r2SCAN+rVV10 run on tetragonal In2GeS in I-42d finished: static dielectric constant = 16.8
r2SCAN+U and HSE06 run on rhombohedral TaV2MoO6 in R3 finished: static dielectric constant = 15.3
DFT (PBEsol) run on ilmenite-type zinc metatitanate in R-3 finished: static dielectric constant = 26.1; vs observed: static permittivity = 21 (ceramic, microwave frequency)
r2SCAN meta-GGA run on cubic sodium thiophosphate finished: static dielectric constant = 11.1
r2SCAN and r2SCAN+rVV10 run on delta-germanium disulfide finished: static dielectric constant = 6.5
DFT (PBEsol) run on orthorhombic YSc2InN4 in Pmmm (remark: doubtful) finished: static dielectric constant = 158.6
r2SCAN meta-GGA run on cerussite (lead carbonate) finished: static dielectric constant = 26.7; vs observed: static permittivity = 18.58
r2SCAN+D3(BJ) run on tetragonal Ba2Sr4ZrO8 in I4/mmm finished: static dielectric constant = 19.3
r2SCAN meta-GGA run on Mg2SnO4 in C2/m finished: static dielectric constant = 8.0; vs observed: Mg2SnO4 (alloy, Fd-3m): static permittivity = 7.6 (microwave cavity)
r2SCAN and r2SCAN+rVV10 run on ZrS2 in R-3m finished: static dielectric constant = 30.2; vs observed: ZrS2 (CdI2 type, P-3m1): static permittivity = 34.5 (in the basal plane, 298 K, infrared reflectance)
r2SCAN+U run on rhombohedral UWO6 in R-3 finished: static dielectric constant = 154.3
DFT (PBEsol) run on CsB2NbO6 in R-3m finished: static dielectric constant = 11.7
r2SCAN+D3(BJ) run on Cs2PdF6 in P-3m1, at 5 GPa finished: static dielectric constant = 4.8
r2SCAN meta-GGA run on Lu2MgHfO6 in P21/c finished: static dielectric constant = 22.2
r2SCAN meta-GGA run on monoclinic BaAg2SnF8 in P2/m finished: static dielectric constant = 8.4
r2SCAN and r2SCAN+rVV10 run on NaInTe2 in I4/mcm finished: static dielectric constant = 18.9